Compound; Symmetry; System; Method; Result; experiment
TmCuB5O10; Ibam, #72; at T = 300 K; r²SCAN; "a-axis phonon thermal conductivity κph 2.9 W/m·K; κL,b 4.9 W/m·K; lattice thermal conductivity κl in the c direction 8.4 W/m·K"; -
chromium tantalate (CrTaO4); P2/c, #13; -; r²SCAN+U; "C44 102 GPa; C55 124 GPa; C66 113 GPa; C15 -14.4 GPa; C25 -17.3 GPa; C35 -49.0 GPa"; -
CaHfGeO5; C2/c, #15; -; HSE; "computed largest eigenvalue gap in the neighborhood of the Fermi level 5.627 eV; computed HOMO-LUMO energy gap ΔEHL 5.627 eV"; -
Y3AgSnSe7; P63, #173; -; r²SCAN; "Ag 4d orbital occupancy per atom 9.8; barycentre of the filled part of the Ag 4d band referenced to the valence band edge Ev -3.68 eV; Y 4d orbital occupancy per atom 1.7; Sn 5s orbital occupancy per atom 1.3; barycentre of the filled part of the Sn 5s band referenced to the valence band edge Ev -8.01 eV; Sn 5p orbital occupancy per atom 2.0"; -
BaYAuSe3; C2/m, #12; -; r²SCAN+rVV10; mean atomic volume 27.1 Å^3/atom; -
Rb2HgPdCl6; I4/mmm, #139; -; r²SCAN+rVV10; "computed Eg^dir 1.10 eV; computed Eg (with SOC) 0.89 eV"; -
RbTlPdF3Br; Pm, #6; -; r²SCAN; "lowest optical phonon frequency at Γ (imaginary shown as negative) 24.49 cm-1; orientationally averaged electronic relative permittivity εr,∞ 3.199; long-wavelength refractive index n∞ averaged over polarisation directions 1.789"; -
Li2MgGeS4; Pmn21, #31; -; r²SCAN shifted to the HSE06 gap; "static index of refraction (electronic only) 2.05; electronic part of the relative permittivity (εel) 4.21; refractive index at 589 nm 2.12; optical anisotropy Δn in the long-wavelength limit 0.014; birefringence Δn at 589 nm 0.015; Abbe number 23"; -
MoBr2Cl2; C2/m, #12; -; HSE; maximum magnitude of the atomic-sphere moment μ(Mo) 1.35 μ_B; -
Ir3In2Sn2; C2/m, #12; -; r²SCAN; "real part of the relative permittivity at 633 nm -2.7; imaginary part of the dielectric function at 633 nm 14"; -
CaMgSn; P4/nmm, #129; -; r²SCAN; mean atomic volume 27.5 Å^3/atom; CaMgSn (Pnma): volume = 26.68 Å³/atom (diffraction)
zinc-blende aluminum phosphide; -; -; PBEsol, with the gap widened to HSE06's; "high-frequency dielectric constant with the band gap corrected to the HSE06 value 7.3; total (electronic + ionic) dielectric constant with the gap shifted to that of HSE06 9.5"; -